Computed values

orthorhombic LiFe2Cl6 (Fdd2); r²SCAN+rVV10; largest atomic moment 3.80 μB; magnetisation 0.00 T; lead of parallel spins over the best other order -3 meV per magnetic atom
zinc-blende ZnS (F-43m), +2% biaxial strain in the (001) plane; GW (G₀W₀@PBE); calculated band gap 3.21 eV; vs experiment: unstrained ZnS (β, F-43m): band gap = 3.6 eV (0 K)
tetragonal Mn2Co2Si (I41md); r²SCAN+rVV10; density 7.38 g/cm³; cohesive energy 4.74 eV/atom; states at Fermi level 0.29 per eV per atom
KScV3O5 (P2/m); r²SCAN+U; volume 11.5 Å³ per atom
rock-salt ScS, +2.4% uniaxial strain along [001], other dimensions held; r2SCAN meta-GGA; density of states within about 0.2 eV of the Fermi level 0.535 states/eV per atom; mean Fermi velocity 7.152 10⁵ m/s; Drude plasma energy (mean over directions) 6.571 eV; Drude plasma energy (in the basal plane) 6.654 eV; Drude plasma energy (along c) 6.400 eV; resistivity times mean free path, ρλ (mean over directions) 8.759 10⁻¹⁶ Ω m²
CoPS (Pmn21); r2SCAN meta-GGA; formation energy -0.61 eV per atom
tetragonal NbCuRhAl (P4mm); PET-OMat-S (machine-learned potential); elastic constant C44 113.8 GPa; Poisson's ratio (Hill average) 0.293; longitudinal speed of sound in a polycrystal 5.765 km/s; transverse speed of sound in a polycrystal 3.116 km/s; elastic Debye temperature 425.0 K
scheelite-type NaO4I (I41/a); PBE+D4; volume 14.6 Å³ per atom; vs experiment: volume = 14.18 Å³/atom (diffraction)
bcc Mo; GGA-PBEsol; elastic constant C44 106.1 GPa; Poisson's ratio (Hill average) 0.306; longitudinal speed of sound in a polycrystal 6.566 km/s; transverse speed of sound in a polycrystal 3.469 km/s; elastic Debye temperature 465.2 K; vs experiment: C44 = 109.2 GPa (bcc, 298 K), Poisson's ratio = 0.293 (bcc), longitudinal speed of sound = 6.29 km/s (293 K), transverse speed of sound = 3.35 km/s (polycrystal, 295 K), Debye temperature = 460 K (bcc)
beta-Li2BeSiO4; r2SCAN meta-GGA; electronic permittivity by r2SCAN 2.67
CsCl-type RhIn (Pm-3m); GGA-PBEsol; volume 16.2 Å³ per atom; vs experiment: volume = 16.32 Å³/atom (diffraction)
hexagonal FeV3O9 (P6/mcc); r²SCAN+U; formation energy -2.20 eV per atom
rhombohedral Rh4Pt2Al7 (R-3m); r2SCAN meta-GGA; energy above competing phases 102 meV/atom; cohesive energy 5.52 eV/atom; states at Fermi level 0.37 per eV per atom
triclinic (AsClF2)(AsCl2F) (P1); r²SCAN+rVV10; magnetic moment 0.00 μB per atom
trigonal CaMg2Sb2 (P-3m1), +1% biaxial strain in the (0001) plane; GGA-PBEsol; lowest optical phonon at the zone centre (negative if imaginary) 76.32 cm⁻¹; mean lattice thermal conductivity at 300 K 4.686 W/(m K); lattice thermal conductivity across the c axis at 300 K 4.748 W/(m K); lattice thermal conductivity along the c axis at 300 K 4.563 W/(m K); mean lattice thermal conductivity at 300 K with a single isotope of each element 4.738 W/(m K); vs experiment: unstrained CaMg2Sb2 (P-3m1): thermal conductivity = 4.55 W/(m K) (polycrystal, 295 K, laser flash)
cubic La3ScN (Pm-3m); GGA-PBEsol; phonon-limited resistivity at 300 K 40.1 μΩ cm
trigonal Rb3Sn2Br9 (P3m1); r²SCAN+rVV10; density 4.16 g/cm³; energy above competing phases 31 meV/atom; cohesive energy 2.97 eV/atom
orthorhombic Rb2La2ZnTe5 (Cmcm); r²SCAN+rVV10; density 4.93 g/cm³; energy above competing phases 22 meV/atom; cohesive energy 3.91 eV/atom
cubic K2NiF6 (Fm-3m); GGA-PBEsol; lowest optical phonon at the zone centre (negative if imaginary) 72.96 cm⁻¹
tetragonal TiRuCN (P4/mmm), on the lattice of TiHfCN; GGA-PBEsol; mean distance to the nearest neighbour 2.198 Å; mean distance from the Ru site to its 6 nearest neighbours 2.207 Å
orthorhombic Li2BaPb (Pmmn); r2SCAN meta-GGA; volume 29.2 Å³ per atom
tetragonal LaMg2Si2 (P4/mmm); r2SCAN meta-GGA; bulk modulus 70 GPa
tetragonal ordered In0.5Ga0.5S (I4/mcm); r²SCAN+rVV10; magnetic moment 0.00 μB per atom
orthorhombic Ca2Pd2Zn (Immm); phonons alone in PBEsol, at 300 K; mean free path of electrons at 300 K 17.4 nm